Computed values

| Formula | Symmetry | Case | Functional | Remark | Result | expt. |
|---|---|---|---|---|---|---|
| Cu–B alloy (B content: 0.072%, crystallite size: 200 nm, grain boundary type: Σ5(100) twist) | - | - | VASP (PBEsol) with Borisov's relation | - | activation energy of the metal in the covered boundary 1.56 eV; solute left in the grains 0.036 at%; segregation energy -1.80 eV | - |
| Ni3Pt3SnTe2 | I4mm, No. 107 | - | DFT (r2SCAN) | - | energy of formation -0.18 eV per atom | - |
| K2NaBiO4 | P2/c, No. 13 | - | DFT (r2SCAN) | - | net moment 0.00 μB per atom | - |
| KTaO3 | Pm-3m | - | DFT (PBE) | - | calculated smallest direct gap 2.740 eV | smallest direct gap 4.35 eV (single crystal, spectroscopic ellipsometry) |
| Pd2Ni2GeSi3 | Pm | - | BLYP | - | calculated band gap 0.00 eV | - |
| ZnAl2 | Pnma | - | DFT (r2SCAN) | - | volume 15.6 Å³ per atom | - |
| RhZn | Pm-3m | - | DFT (PBEsol) | - | Poisson's ratio (Hill average) 0.317; longitudinal speed of sound in a polycrystal 5.417 km/s; transverse speed of sound in a polycrystal 2.802 km/s; elastic Debye temperature 395.4 K | - |
| Mn3FeGaS6 | C2, No. 5 | - | DFT (r2SCAN) | - | density 3.40 g/cm³; energy above competing phases 30 meV/atom; cohesive energy 4.07 eV/atom | - |
| perovskite YRuO3 | - | - | DFT (r2SCAN) | - | largest altermagnetic splitting 0.12 eV; mean altermagnetic splitting 0.016 eV; lead of the best altermagnetic order over the best other 3.0 meV per magnetic atom | - |
| delafossite CuGaO2 | R-3m | at 20 GPa | DFT (PBEsol) | doubtful | thermal expansion coefficient along the c axis at 300 K -0.720 10⁻⁶/K | - |
| sinoite (Si2N2O) | - | neutral Si vacancy defect, 30-atom supercell, referenced to the pure elements | MACE-MPA-0 (machine-learned potential) | - | defect formation energy 12.15 eV | - |
| Al2AsSb | P-4m2, No. 115 | +1.5% isotropic strain within the (001) plane | GW (G0W0@PBE) | - | calculated band gap 1.21 eV | - |